{"formula": "CuKSb2Te4", "sg": "#160", "xc": "r²SCANh", "calculated bandgap [eV]": 0.75}
{"formula": "Y3GaO6", "sg": "Cmc21", "xc": "G0W0 with spin-orbit coupling", "calculated bandgap [eV]": 6.03, "experiment": "band gap = 5.49 eV (powder, UV-visible absorption)"}
{"formula": "AuPt2NiSc4", "sg": "#166", "xc": "r2SCAN meta-GGA", "calculated bandgap [eV]": 0.00}
{"formula": "Zn5Pt5Y2", "sg": "#47", "xc": "r2SCAN meta-GGA", "calculated bandgap [eV]": 0.00}
{"formula": "AlCoZnZr", "sg": "#216", "xc": "vdW-DF2", "calculated bandgap [eV]": 0.00}
{"formula": "CdMg2Te3", "sg": "#36", "xc": "r²SCAN+rVV10", "calculated bandgap [eV]": 2.31}
{"formula": "SnPb3S2Se2", "sg": "#25", "xc": "DFT (PBEsol)", "calculated bandgap [eV]": 0.00}
{"formula": "dirubidium peroxide", "sg": "#71", "xc": "HSE06 hybrid DFT", "calculated bandgap [eV]": 3.39}
{"formula": "YNi2CuGa4", "sg": "R-3m", "case": "(11-20) surface, 10.1 Å film", "xc": "HSEsol", "calculated bandgap [eV]": 0.00}
{"formula": "PdMnP (100)", "sg": "#129", "case": "9.1 Å film", "xc": "r2SCAN meta-GGA", "calculated bandgap [eV]": 0.00}
{"formula": "SnSc2", "sg": "#194", "case": "on the lattice of Ti2Sn", "xc": "HISS", "calculated bandgap [eV]": 0.00}
{"formula": "La6IrTe5", "sg": "C2/m", "xc": "HSE06 hybrid DFT", "calculated bandgap [eV]": 0.00}
{"formula": "Ir3Mg", "sg": "#65", "xc": "r2SCAN meta-GGA", "calculated bandgap [eV]": 0.00}
{"formula": "Te3Br", "sg": "P-1", "xc": "HSE06 hybrid DFT", "calculated bandgap [eV]": 1.21}
{"formula": "SmCuS2", "sg": "P21/c", "xc": "HSE06 hybrid DFT", "remark": "4f levels left out", "calculated bandgap [eV]": 2.09}
{"formula": "IrCuAsO6", "sg": "#163", "xc": "HSE06 hybrid DFT", "calculated bandgap [eV]": 0.41}
{"formula": "PbGe9", "sg": "#119", "xc": "HISS", "remark": "doubtful", "calculated bandgap [eV]": 0.29}
{"formula": "Ti6C", "sg": "#65", "case": "on the lattice of Ti6O", "xc": "HSE06 hybrid DFT", "calculated bandgap [eV]": 0.00}
{"formula": "Ag2AlBO4", "sg": "I-4", "xc": "HSE06 hybrid DFT", "calculated bandgap [eV]": 2.48}
{"formula": "RbSc(SeO3)2", "sg": "P63mc", "case": "on the r2SCAN structure", "xc": "HSE06 hybrid DFT", "calculated bandgap [eV]": 5.93, "experiment": "optical gap = 4.9 eV (298 K, UV-vis diffuse reflectance)"}
{"formula": "RuNaF6", "sg": "#149", "xc": "r2SCAN meta-GGA", "calculated bandgap [eV]": 2.03}
{"formula": "α-Y2Si2O7", "sg": "P-1", "xc": "G0W0 with spin-orbit coupling", "calculated bandgap [eV]": 7.62}
{"formula": "WVGe4", "sg": "#12", "xc": "DFT-LDA", "calculated bandgap [eV]": 0.00}
{"formula": "C12H17BO4S", "sg": "#2", "xc": "HSE06 hybrid DFT", "calculated bandgap [eV]": 4.43}
{"formula": "Ni2Fe", "sg": "#62", "xc": "r2SCAN meta-GGA", "calculated bandgap [eV]": 0.00}
{"formula": "Na4MgGa10GeN24", "sg": "#36", "xc": "HSE06 hybrid DFT", "calculated bandgap [eV]": 3.09}
{"formula": "Zn4PdAg3Ba2", "sg": "#21", "xc": "DFT (PBEsol)", "calculated bandgap [eV]": 0.00}
{"formula": "ordered Rb0.2K0.8F", "sg": "#12", "xc": "HSE06 hybrid DFT", "calculated bandgap [eV]": 7.97}
{"formula": "germanium(IV) oxide", "sg": "#1", "xc": "HSE06 hybrid DFT", "calculated bandgap [eV]": 5.30, "experiment": "GeO2 (rutile, P42/mnm): band gap = 4.68 eV (10 K, optical absorption)"}
{"formula": "SrP2", "sg": "P21/c", "xc": "HSE06 hybrid DFT", "calculated bandgap [eV]": 1.45, "experiment": "band gap = 1.3 eV (UV-vis spectroscopy)"}
{"formula": "Nb3SBr4Cl3", "sg": "#156", "xc": "HSE06 hybrid DFT", "calculated bandgap [eV]": 1.71}
{"formula": "Ga2RbCsCl8", "sg": "#148", "xc": "HSE06 hybrid DFT", "calculated bandgap [eV]": 6.21}